First-principles data

BaZrO3 (barium zirconium oxide) [#167], Nb_{Zr} by HSE → (0/+) CTL above the VBM 3.90 eV, (0/+) CTL below the CBM 0.80 eV, (-/0) CTL above the VBM 4.34 eV, (-/0) CTL below the CBM 0.36 eV, (2-/-) CTL above the VBM 4.68 eV, (2-/-) CTL below the CBM 0.02 eV
NaCsGe2F6 [#6] by PBE0-1/3+SOC → cell volume per atom 24.4 Å3/atom
RbCuBeSe2 (rubidium copper beryllium selenide) [#67] by r2SCAN shifted to the HSE06 gap → refractive index for 589 nm light polarised parallel to the a-axis 2.41, b-axis refractive index at 589 nm 2.16, refractive index nc at 589 nm 2.36
Au3Cs6H2Cl [#12] by r2SCAN+rVV10 → per-atom electron population of the occupied Cl(3p) states 5.8, mean energy of the filled chlorine 3p states measured from the valence band edge -2.64 eV
InPbCrF6 (indium lead chromium fluoride) [#143] by r2SCAN+rVV10 → minimum optical phonon frequency ω_min at the Γ point (imaginary modes negative) 47.83 1/cm
Ir-Zn compound Ir3Zn4 [#176] by r²SCAN → unscreened plasma energy of the conduction electrons 3.55 eV, lowest principal unscreened plasma frequency 3.09 eV, lowest plasmon energy ħω_pl 16.76 eV, plasmonic quality factor −ε1/ε2 at 633 nm 0.02, solar absorptance at zero transmittance 39 %, light transmittance τv of a 10 nm layer 16 %
Hf6RuAs2 (hafnium ruthenium arsenide) [#189] by r²SCAN → DOS at the Fermi level 0.73 per eV per atom
Y2FeAl4Ge2 (yttrium iron aluminum germanide) [#139], (103) face, terminated by Y over Al by r²SCAN → outward relaxation of surface Y atoms relative to the slab center -0.26 Å
Sn8Ge7Si [#156], ε_biax = +0.5% in the (11-20) plane by GGA-PBEsol → N(E) within ~0.4 eV of EF 0.161 states/eV per atom, strain energy per atom 0.356 meV atom⁻¹, average in-plane normal stress (+ tensile, − compressive) 0.472 GPa
Ga4Bi3As (gallium bismuth arsenide) [#121] by r²SCAN → modulus of rigidity 29 GPa, Young's modulus E 72 GPa
tetragonal VLaO4 by HSE → calculated minimum vertical band gap 4.679 eV
Sc2GaAlO6 [P21/c] by r²SCAN → theoretical density 4.87 g/cc, energy relative to the most stable decomposition products 37 meV atom⁻¹, cohesion energy 6.39 eV/atom
VMo2S4 (vanadium molybdenum sulfide) [#12] by r2SCAN+U (remark: without LO-TO splitting) → highest phonon wavenumber at q = 0 (without LO–TO splitting) 375 1/cm
RaLaAlO4 (radium lanthanum aluminum oxide) [#19] by r²SCAN → calculated minimum direct energy gap 4.96 eV, calculated energy gap including spin-orbit interaction 4.88 eV
SnGe4Si [#44], P = 1.5 GPa by HSE (remark: without LO-TO splitting) → highest phonon wavenumber at q = 0 (without LO–TO splitting) 390 1/cm
Fe2ZnC (iron zinc carbide) [#160] by r²SCAN → modulus of rigidity 98.3 GPa, Young's modulus E 248 GPa, Poisson's ratio 0.26, theoretical density 7.49 g/cc, bulk modulus B 171 GPa, Ranganathan–Ostoja-Starzewski anisotropy index 0.05
Ti-Pt-Cu compound Ti2Pt3Cu4 [#12] by r²SCAN → heat of formation -0.54 eV/atom
AuMo6Te6 (gold molybdenum telluride) [#5] by r2SCAN+rVV10 → area-normalized exfoliation energy 21.8 meV Å⁻², E_exf per atom 68 meV atom⁻¹, monolayer DOS at EF 0.43 per eV per atom, work function of the layer 5.03 eV, layer height h from lowest to highest nucleus 6.42 Å
Hf-Ir-In compound HfIrIn [#189] by r²SCAN → per-atom electron population of the occupied In(5p) states 2.4, DOS-weighted average of E − EF over occupied In 5p states -3.35 eV
Ta-V-Cr-Co compound Ta2VCrCo2 [#12] by GGA-PBEsol → minimum optical phonon frequency ω_min at the Γ point (imaginary modes negative) 99.05 1/cm
CrNb2O6 [C2/c], at 600 K by r2SCAN+U → frequency at 50% cumulative lattice thermal conductivity for 100 nm grains 78 1/cm, frequency at 90% cumulative lattice thermal conductivity for 100 nm grains 356 1/cm
SrAg6As2 (strontium silver arsenide) [#123], P = 6 GPa by r²SCAN → volume change -6.452 %
Ni5Ga3 [Cmmm] by r²SCAN → cell volume per atom 11.5 Å3/atom; vs experiment: volume 11.92 Å³/atom (diffraction)
RbLaSe4 [P4/nbm] by HSE → calculated minimum direct energy gap 2.25 eV, calculated energy gap including spin-orbit interaction 1.58 eV
Mg-Pd-Zn compound MgPd4Zn3 [#123] by r²SCAN → cell volume per atom 14.3 Å3/atom
VP2 [C2/m] by r²SCAN → ρλ product along the least favorable axis 132 ×10⁻¹⁶ Ω m²
Aurivillius-phase Ta2Bi2BaO9 [#139] by MN15-L → E_onset (α = 10 μm⁻¹) 4.317 eV, R(589 nm) 16.78 %, refractive index at 589 nm 2.388, extinction coefficient at 589 nm 0.000, refractive index at 193 nm 2.377, extinction coefficient at 193 nm 1.594
C3H3IN2O3 [P21/m] by rVV10 (remark: doubtful) → electron effective mass m* 6.20 m0
Ta-Nb-Co compound TaNb5Co2 [#139] by r²SCAN → cell volume per atom 16.1 Å3/atom
Y2CBr2 [#164] by r2SCAN+rVV10 shifted to the HSE06 gap → calculated energy difference ΔE (absorption onset minus band gap) 0.10 eV, E_onset (direct absorption, α = 10/μm) 1.70 eV, direct optical absorption coefficient α at λ = 589 nm 19 per μm, maximum theoretical PV efficiency for a 0.5-micrometer-thick absorber (direct absorption only) 27.6 %
NdP3O9·3H2O [#174] by r²SCAN → cell volume per atom 10.6 Å3/atom
Au3SiBi [#74] by r²SCAN → hyperbolic bandwidth 0.00 eV, mean ε2 over 800–2500 nm (interband only, no Drude term) 34